Crystal	Space group	System	Theory	Remark	Result	measured
Ba2MgZn4Ge3	#115	-	r²SCAN	-	E_form -0.39 eV/atom	-
CsPr5Ru9Ir3Si10Bi2	#25	-	r²SCAN	-	mean specific surface energy of the Wulff polyhedron 0.64 J m⁻²; Wulff area fraction of the main facet family 76 %; flatness of the Wulff construction 6.08; elongation of the Wulff shape 1; sphericity of the Wulff shape 0.57; nanoparticle formation energy (size 5 nm) -0.666 eV/atom	-
TiPt8	#139	Mn in dilute solid solution	r²SCAN	it replaces Ti; with a chemical potential of -4.39 eV for the replaced atom	dissolution energy from the elemental solute -2.19 eV	-
Ti2PdAl	#65	-	r²SCAN	-	interband imaginary permittivity ε″ at 0.5 eV 62; interband imaginary permittivity ε″ at 0.75 eV 56; interband imaginary permittivity ε″ at 1 eV 41; interband imaginary permittivity ε″ at 1.25 eV 31; interband imaginary permittivity ε″ at 1.5 eV 25; interband imaginary permittivity ε″ at 2 eV 17	-
Ca3Ag2Al7	#166	-	r²SCAN	-	partial DOS of Ca 3d states at E_F per eV and Ca atom 0.42; partial DOS of Ag 4d states at E_F per eV and Ag atom 0.046; partial DOS of Al 3p states at E_F per eV and Al atom 0.34	-
Hf3Mn8Al	P3m1	-	r²SCAN	-	zz component of the Al electric-field-gradient tensor in its principal axis system -0.94 ×10²¹ V/m²; EFG asymmetry parameter η at the Al site 0.98; magnitude of the Al quadrupole coupling constant 3.33 MHz; highest Al NQR frequency 0.884 MHz	-
Ti4GeN3	#194	-	r²SCAN	-	lightness in the CIE L*a*b* color space 87; a* (CIELAB colour) -5; CIE 1976 b* coordinate 12; C* (CIELAB color) 13	-
Sr6Bi2NS	#225	-	r2SCAN+rVV10	-	interband imaginary permittivity ε″ at 0.5 eV 9.6; interband imaginary permittivity ε″ at 0.75 eV 6.3; interband imaginary permittivity ε″ at 1 eV 6.6; interband imaginary permittivity ε″ at 1.25 eV 1.9; interband imaginary permittivity ε″ at 1.5 eV 0.94; interband imaginary permittivity ε″ at 2 eV 0.96	-
Sr8Ca2La	C2/m	-	r²SCAN	-	bulk modulus B 14 GPa	-
NiHfON	#11	-	r²SCAN	-	mean atoms-in-molecules (AIM) charge on Ni 0.28 e; mean atoms-in-molecules (AIM) charge on Hf 2.48 e; mean atoms-in-molecules (AIM) charge on O -1.29 e; mean atoms-in-molecules (AIM) charge on N -1.46 e	-
W2Mn3Si	#166	-	r²SCAN	-	plasma energy ħω_p 2.22 eV; rms Fermi velocity ⟨v_F²⟩^(1/2) 2.04 ×10⁵ m/s; electrical resistivity times electron MFP 22.8 ×10⁻¹⁶ Ω m²; smallest principal plasma frequency 2.02 eV; plasma frequency along the direction where it is highest 2.32 eV; ρλ product along the best axis 21.0 ×10⁻¹⁶ Ω m²	-
sphalerite ZnSe	-	temperature: 300, grain: 20	Boltzmann equation in the hybrid HSE06	-	mean phonon thermal conductivity at 300 K from Boltzmann transport with the HSE06 hybrid functional 19.24 W/mK; lattice contribution to the thermal conductivity at 300 K, minimized over direction (Boltzmann equation, HSE06 hybrid functional) 19.24 W/mK; ratio of κ_L along the most conductive direction to that along the least conductive at 300 K (Boltzmann transport, HSE06) 1.00; HSE06-BTE average phonon linewidth normalized by frequency at 300 K 0.92 %; wave-like tunneling fraction of κ_L at 300 K from the Boltzmann transport equation with HSE06 0.90 %; HSE06 mean lattice thermal conductivity κ_lat at 300 K including boundary scattering in 20 nm grains 4.3 W/mK	thermal conductivity 19 W/(m K) (300 K)